Computed values

AgVO(AsO4) (C2/c); HSE06 hybrid DFT; theoretical minimum direct energy gap 1.84 eV
Re2NbHf (Fm-3m), spin-orbit: if heavy; Eliashberg theory (on r²SCAN's linear response, with PBEsol's spin-orbit correction); T_c from the isotropic Eliashberg equations using r2SCAN with any SOC correction applied 0.0 K; anisotropic Migdal–Eliashberg critical temperature T_c (r²SCAN, SOC-corrected where applicable) 0.0 K; EPC constant λ (r2SCAN, SOC-corrected where applicable) 0.24; r2SCAN logarithmically averaged phonon energy ħω_log, with the spin-orbit coupling correction if any 18.1 meV; Sommerfeld coefficient γ (r2SCAN, SOC-corrected where applicable) 5.72 mJ/(mol K²); product λ⟨ω²⟩ of EPC constant and mean square phonon frequency 96 meV²
Zn7Mo (Fm-3m); r2SCAN meta-GGA (remark: metallic, and in good metals electrons carry most of the heat); electronic thermal conductivity LσT at 300 K (Wiedemann–Franz) 43 W m-1 K-1; B/G 2.29; speed of longitudinal sound waves 4.82 km/s; transverse elastic wave velocity v_t 2.53 km/s; Debye-averaged speed of sound 2.83 km/s; T_D 348 K; minimum lattice thermal conductivity 0.93 W m-1 K-1
Ag5SbO5 (C2/m); r2SCAN meta-GGA; electron effective mass at 19° from [101] 0.57 m_0; electron effective mass along the b axis 0.59 m_0; electron effective mass at 13° from [10−1] 1.3 m_0
RuMnSi2 (P4/mmm); r2SCAN meta-GGA; zz component of the Mn electric-field-gradient tensor in its principal axis system 0.63 ×10²¹ V/m²; EFG asymmetry parameter η at the Mn site 0.00; magnitude of e²qQ/h at the Mn site 5.03 MHz; frequency of the uppermost Mn NQR line 1.51 MHz; zz component of the Ru electric-field-gradient tensor in its principal axis system 0.54 ×10²¹ V/m²; EFG asymmetry parameter η at the Ru site 0.00
Sn2Ag2Sr2Ba (R-3m); r2SCAN meta-GGA; Fermi-level density of states 0.11 per eV per atom
Mo3WTe2Se2S4 (P3m1); r²SCAN+rVV10; elastic stiffness C11 194 GPa; elastic stiffness C13 11.2 GPa; elastic stiffness C33 50.3 GPa; elastic stiffness C44 15.9 GPa
KNp(SO4)2 (P-1), 237Np Mössbauer spectrum; r2SCAN meta-GGA; δ_IS (Np, rel. to NpAl2) 38 mm/s
K6B2SbAsP2 (P1); TASK; hole conductivity effective mass (directional harmonic mean) 1.541 m_0
In5Pt11 (P2/m); r2SCAN meta-GGA; bare plasma frequency ω_pl 2.41 eV; rms electron group velocity at E_F 2.85 ×10⁵ m/s; ρλ 26.5 ×10⁻¹⁶ Ω m²; plasma frequency along the direction where it is lowest 2.26 eV; maximum plasma energy ħω_p 2.51 eV; resistivity scaling figure of merit ρλ for the best axis 23.4 ×10⁻¹⁶ Ω m²
CaSrRa2Br8 (C2/m); SG4 (remark: doubtful: it includes the strain energy of another functional's geometry); RaSrBr4–RaCaBr4 mixing energy (R-3m endmembers as reference) 1.232 meV/atom
InMgSc2 (Pmmm); r2SCAN meta-GGA; magnetic moment 0.00 Bohr magnetons per atom
CH4BaN6O4 (P-1); r²SCAN+rVV10; m_e* 11.00 m_0
SnAg2BaS4 (I222); optB88-vdW; average volume per atom 26.0 Å3/atom; vs experiment: volume 24.78 Å³/atom (diffraction)
InGeO3 (P-31m), hydrogen interstitial defect (H_{i}); DD-RSH-CAM; (+/0) level relative to the valence band maximum 4.04 eV; (+/0) level's depth below the conduction band minimum 0.05 eV
ordered Hf0.5Ti0.5O2 (Cmmm), p-type conduction; HSE06 + spin-orbit coupling; Seebeck coefficient S at T = 600 K and doping concentration 1e+18 cm⁻³ 665 μV/K; Seebeck coefficient S at T = 600 K and doping concentration 1e+19 cm⁻³ 467 μV/K; Seebeck coefficient S at T = 600 K and doping concentration 1e+20 cm⁻³ 272 μV/K; Seebeck coefficient S at T = 600 K and doping concentration 1e+21 cm⁻³ 105 μV/K
GaAl3AsSb3 (P3m1); DFT (PBEsol); formation energy per atom -0.13 eV per atom
SnHg2Cu2O5 (P1); r²SCAN+rVV10; density ρ 9.23 g cm⁻³; formation energy with respect to competing phases 52 meV/atom; atomisation energy per atom 3.69 eV per atom; DOS(E_F) 0.04 per eV per atom
RuKIO6 (P312); r2SCAN meta-GGA; nearest-neighbour bond length d(I–O) 1.92 Å; nearest-neighbour bond length d(Ru–O) 1.98 Å; nearest-neighbour bond length d(K–O) 2.75 Å
Sc8As3PS3 (R-3m); r2SCAN meta-GGA; 3d-projected electron count per Sc site in the occupied bands 1.9; Sc 3d-band center vs. E_F (occupied states) -2.94 eV; 4s-projected electron count per As site in the occupied bands 1.6; As 4s-band center vs. E_F (occupied states) -11.51 eV; 4p-projected electron count per As site in the occupied bands 4.1; As 4p-band center vs. E_F (occupied states) -3.33 eV
GaPd14V (P4/mmm); r2SCAN meta-GGA; average volume per atom 14.7 Å3/atom
IrRhFe2 (P4/mmm); r2SCAN meta-GGA; unscreened Drude plasma energy 2.06 eV; lowest plasmon energy 19.49 eV; solar absorptance α_s (opaque) 35 %; daylight transmission at 10 nm thickness 8 %; width of the energy range where the principal components of Re ε differ in sign 0.00 eV; mean interband ε″ (800–2500 nm) 48
Pr3NiGa10 (Pmmm); r2SCAN meta-GGA; λ_ep 0.39; Σλ_ν/λ for the three lowest phonon branches (ν = 1–3) 33 %; superconducting critical temperature T_c in the absence of 4f moments 0.15 K; anisotropic superconducting T_c neglecting 4f magnetic moments 0.20 K; critical temperature T_c from McMillan's formula with 4f magnetism ignored 0.18 K; superconducting T_c^AD with 4f magnetism ignored 0.18 K
GaRuZr (P-62m); r2SCAN meta-GGA; average volume per atom 16.5 Å3/atom
ZrP2Se6 (R3); r2SCAN meta-GGA; bulk elastic modulus 13 GPa
Ir2SrP2 (P3221), at T = 600 K; r2SCAN meta-GGA; a-axis lattice thermal conductivity 2.6 W m-1 K-1; phonon thermal conductivity along b 2.6 W m-1 K-1; κ_lat (c axis) 4.5 W m-1 K-1
C7H8N2O3S (P-1); r²SCAN+rVV10; theoretical minimum direct energy gap 2.77 eV
Al2Sr3O6 (C2/m); r2SCAN meta-GGA; bulk elastic modulus 37 GPa
trigonal CaI2(0001)/α-Mg3Sb2(0001) stack; r²SCAN+rVV10; interface separation energy 0.240 J/m²; smallest cross-interface atomic separation 3.23 Å; potential step due to the interface dipole -0.704 eV
ordered Sr0.5Ca0.5P (P-62m); r²SCAN+rVV10; formation energy per atom -1.28 eV per atom
Ca4Al2Si2O11 (C2), Ti on Al's site; r²SCAN with HSE06 band edges; (2−/3−) level relative to the valence band maximum 6.17 eV; (2−/3−) level's depth below the conduction band minimum 0.40 eV
CaBi2O5 (P21/c); r2SCAN meta-GGA; effective hole mass parallel to b 1.1 m_0; m_h at 2° to [001] 6.1 m_0